DFT results

* SrSnS3 [R-3]: r2SCAN+rVV10 avg. Bader charge (Sr) 1.55 e, avg. Bader charge (Sn) 1.74 e, avg. Bader charge (S) -1.10 e
* sillimanite (Al2SiO5), (210) surface, top layer a half-occupied layer of AlO, then a half-occupied layer of O, a half-occupied layer of O, a half-occupied layer of SiO2, a half-occupied layer of Al, a half-occupied layer of SiO2, a half-occupied layer of O, a half-occupied layer of O, AlO, Al, a half-occupied layer of AlO and O: r2SCAN occupied surface-state level above the bulk VBM 0.46 eV, depth of empty surface states below the conduction band minimum 0.68 eV, isotropic surface stress f (tensile positive) 0.9 N/m
* Li2CoP2O7 [C2/c]: r2SCAN+U effective mass of holes at 6° to the a-axis 10 m₀, mh* along b 16 m₀, valence-band hole effective mass at an angle of 6° to the reciprocal axis c* 34 m₀
* Al4C2.625Si0.375 [R-3m], random mixed crystal: r2SCAN (remark: The cell didn't keep the structure that is given, since its atoms lie 0.31 Å (rms) from their sites, so its values are those of a distorted form) alloy formation energy relative to the end members 112.5 meV/atom, enthalpic interaction parameter 2.401 eV per shared site, mass per unit volume 2.85 g/cc, relative volume deviation from Vegard's law 0.2 %
* BaPd2Ga [R-3m]: PBEsol density of states within about 0.2 eV of the Fermi energy 0.471 states/eV per atom, Fermi-surface average of vF 5.099 10⁵ m/s, shear modulus (VRH average) 22.41 GPa, VRH-averaged elastic modulus E 59.74 GPa, single-crystal elastic constant C11 113.1 GPa, single-crystal elastic constant C12 52.58 GPa
* CsH [P63/mmc], neutral missing cesium atom, 36-atom cell, Cs-rich: GAM energy of formation 2.32 eV
* RaBrCl [Pnma]: r2SCAN+rVV10 cell volume per atom 33.1 A^3/atom
* antiferrodistortive SrTiO3, -0.75% biaxial strain in the (110) plane: r2SCAN cell volume per atom 11.9 A^3/atom; vs measured: unstrained SrTiO3 (I4/mcm): volume 11.84 Å³/atom (diffraction)
* C10H12N4O5S [P1]: HISS calculated band-gap energy 4.65 eV
* moganite-type AlPO4 [P2/c]: r2SCAN elastic stiffness constant C44 10.7 GPa, elastic stiffness constant C55 32.7 GPa, elastic stiffness constant C66 26.6 GPa, elastic stiffness constant C15 -5.3 GPa, elastic stiffness constant C25 5.1 GPa, elastic stiffness constant C35 2.5 GPa
* Tl3BiCl6 [P42/m], (110) surface, ending in half a plane of Tl over Cl, from the bulk band edges: HSE06 CBM depth below vacuum 2.91 eV
* Cs2Ge2S5 [C2/c], at 300 K: r2SCAN+rVV10 cutoff frequency for 50% of the phonon heat transport in 100 nm grains 20 cm-1, cutoff frequency for 90% of the phonon heat transport in 100 nm grains 57 cm-1
* Nb8Ni3Ru [C2/m]: r2SCAN+rVV10 density of states within about 0.4 eV of the Fermi energy 0.946 states/eV per atom
* Ti3Co8Al [P3m1]: PBEsol cell volume per atom 11.6 A^3/atom
* Nb2PdSe2S4 [C2/m]: r2SCAN + SOC (remark: The undoped crystal's own electrons and holes change the coefficient by 10 μV/K or more up to 10²¹ per cm³ at 300 K, up to 10²¹ at 600 K and up to 10²¹ at 900 K, and the second set's often at heavier doping and lower temperature too. Those values, of which some even have their sign reversed, hang on the overlap, and on giving electrons and holes the same relaxation time. r2SCAN can close a real gap) intrinsic thermopower along the most conductive direction at 300 K -6 uV/K, intrinsic thermopower along the most conductive direction at 600 K -11 uV/K, intrinsic thermopower along the most conductive direction at 900 K -14 uV/K, thermopower S at 600 K (undoped, direction of second-highest electrical conductivity) -25 uV/K, thermopower S at 900 K (undoped, direction of second-highest electrical conductivity) -35 uV/K
* VMnB2 [Amm2]: r2SCAN ΔEf -0.64 eV/atom